## Mn$_2$Ge$_3$O$_8$ in C2/m
r²SCAN+U results
Mn 3d electron count per atom (filled states): 5.2
mean energy of the filled manganese 3d states measured from the valence band edge: -2.32 eV
Ge 4s electron count per atom (filled states): 0.6
mean energy of the filled germanium 4s states measured from the valence band edge: -8.76 eV
Ge 4p electron count per atom (filled states): 0.9
mean energy of the filled germanium 4p states measured from the valence band edge: -5.76 eV

## AgCuAl2Se4 in I-42m, Ag vacancy, in the growth that favours it most
r²SCAN with HSE06 band edges results
defect formation energy at mid-gap: -0.36 eV

## Ca$_2$Mg$_3$Pd$_2$ in C2/m
r²SCAN results
unscreened Drude plasma energy: 5.05 eV
unscreened plasma energy (minimum over polarisation directions): 4.57 eV
lowest plasmon energy ħω_pl: 8.78 eV
quasi-static Q$_{LSPR}$ (−ε$_1$/ε$_2$) at 633 nm: 2.0
solar absorptivity of the opaque material: 25 %
T$_{lum}$ (film thickness 10 nm): 50 %

## TlI-type tin monosulfide(111) surface, SnS-terminated, with SnS beneath
r²SCAN+rVV10 results
mean in-plane tensile surface stress: -0.8 N/m

## MgNi$_2$In$_2$ in Pmmn
r²SCAN results
B$_0$: 95 GPa

## MoNi2B4 in Immm
r²SCAN results
ε$_1$ at 633 nm: 4.1
ε$_2$ at 633 nm: 17

## V$_2$W$_2$Mo$_5$ in P$\bar{1}$
r²SCAN results
C11: 398 GPa
C12: 200 GPa
C13: 206 GPa
C22: 416 GPa
C23: 178 GPa
C33: 418 GPa

## SrIrAl in Pbcm
r²SCAN results
free-carrier plasma frequency: 2.97 eV
√⟨v_F²⟩: 4.46 ×10⁵ m/s
bulk resistivity × electron mean free path: 26.2 ×10⁻¹⁶ Ω m²
ħω_p,min: 1.73 eV
Drude plasma energy (maximum over directions): 3.67 eV
ρλ along the most favorable axis: 19.1 ×10⁻¹⁶ Ω m²

## Bi$_3$Sb$_2$Te$_2$ in C2/m
r²SCAN+rVV10 results
imaginary part of the interband dielectric function at 0.5 eV: 20
imaginary part of the interband dielectric function at 0.75 eV: 13
imaginary part of the interband dielectric function at 1 eV: 12
imaginary part of the interband dielectric function at 1.25 eV: 19
imaginary part of the interband dielectric function at 1.5 eV: 33
imaginary part of the interband dielectric function at 2 eV: 35

## HgCdO2 in C2/m, interstitial Cd
DD-RSH-CAM results
remark: further charges may be stable; The perfect crystal gains by a distortion that a defect or a carrier set off in the larger supercell, so it is probably unstable at 0 K, and these numbers are for the undistorted form
(2+/+) level relative to the valence band maximum: 1.90 eV
(2+/+) level's depth below the conduction band minimum: 0.97 eV
(+/0) level relative to the valence band maximum: 2.25 eV
(+/0) level's depth below the conduction band minimum: 0.62 eV

## amorphous Si54B31P15 oxide
r²SCAN+rVV10 results
remark: a learned potential made the glass
Cahill-Pohl minimum thermal conductivity at 300 K: 0.96 W/m·K
Cahill minimum lattice thermal conductivity κ$_{min}$ at high temperature: 1.1 W/m·K
longitudinal wave velocity: 5.03 km s⁻¹
shear sound velocity: 3.02 km s⁻¹

## SrMg$_2$Pt in Cmcm
r²SCAN results
1D u$_{rms}$(Sr) at 0 K: 0.047 angstrom
1D u$_{rms}$(Mg) at 0 K: 0.061 angstrom
1D u$_{rms}$(Pt) at 0 K: 0.036 angstrom

## SnNb2O6 in C2/c, In on Sn's site
r²SCAN with HSE06 band edges results
number of singly occupied orbitals in the +1 charge state: 0.00
number of singly occupied orbitals in the 0 charge state: 1
number of singly occupied orbitals in the -1 charge state: 0.00

## Cu$_4$TiS$_4$ in I$\bar{4}$2m
r²SCAN results
rigidity modulus: 39.7 GPa
Young's modulus (Y): 103 GPa
Poisson ratio (ν): 0.29
crystal density: 4.62 g/cm³
bulk modulus B: 83.5 GPa
elastic anisotropy (universal index): 0.18

## orthorhombic GdAlO$_3$(001) grown on orthorhombic NdGaO$_3$(100)
r²SCAN+rVV10 with HSE06 band edges results
remark: 4f levels left out
valence band lineup (GdAlO$_3$ measured from NdGaO$_3$): 0.185 eV
conduction band lineup (GdAlO$_3$ measured from NdGaO$_3$): 1.35 eV

## DyTmO$_2$(OH)$_2$ in Pm
r²SCAN results
energy spacing of the two uppermost valence bands: 0.38 eV

## Heusler Cu$_2$TiAl
r²SCAN results
V/N: 13.4 Å³/atom
observed: volume 13.66 Å³/atom (diffraction)

## Bi2Cu2Al2S3Cl8 in P63/m
r²SCAN+rVV10 shifted to the HSE06 gap results
n$_{⊥c}$ (λ = 589 nm): 2.46
refractive index for 589 nm light polarised parallel to the c-axis: 2.18

## HfAl3 in P4/mmm
r²SCAN results
net magnetic moment μ: 0.00 μB/atom

## InGa$_3$PNAs$_2$ in Pmm2
GGA-PBEsol results
V/N: 19.9 Å³/atom

## fluorite calcium fluoride, relaxed from Immm
HSE06+BSE results
E$_b$^exc of the direct-exciton ground state: 1.393 eV
lowest dipole-allowed exciton energy: 8.194 eV
BSE refractive index at 589 nm: 1.579
observed: exciton binding energy 1 eV (single crystal, from exciton peak to conduction band bottom, spectra accuracy about 0.6 eV, X-ray emission/quantum yield spectra), refractive index 1.434 (fluorite, visible light)

## LaCoSi$_2$ in R$\bar{3}$m
r²SCAN results
B$_0$: 122 GPa

## AlTeF in P$\bar{1}$
r²SCAN+D3(BJ) results
B$_0$: 23 GPa

## Li4FeSiO6 in C2
r²SCAN+U results
m*$_{DOS}$ (electrons): 12 m_0
N$_c$ at 300 K: 1e+21 cm⁻³
gap to the next-higher conduction band in the same spin channel: 0.04 eV
hole effective mass m$_p$*: 5.6 m_0
density-of-states mass m$_d$* for holes: 8.2 m_0
hole effective density of states (Nv) at 300 K: 5.8e+20 cm⁻³